Simulation summary

Q: What does HSE06 give for NaFeO2 (space group #152)?
A: The maximum magnetic moment on an individual atom is 3.70 μ_B, the volume magnetization μ0M is 0.00 T and the energy change from FM to the most stable non-FM ordering is -328 meV per magnetic atom.
In the lab, NaFeO2 (R-3m) shows a saturation moment per atom of 1.25 μB (in a saturating field, pulsed-field magnetization to 25 T). In the lab, NaFeO2 (β, Pna21) shows an ordered moment of 4.2 μB (for Fe, 290 K).

Task: estimate the r²SCAN result for La4Ga2N (space group C2/m).
Answer: ΔEf -0.82 eV atom⁻¹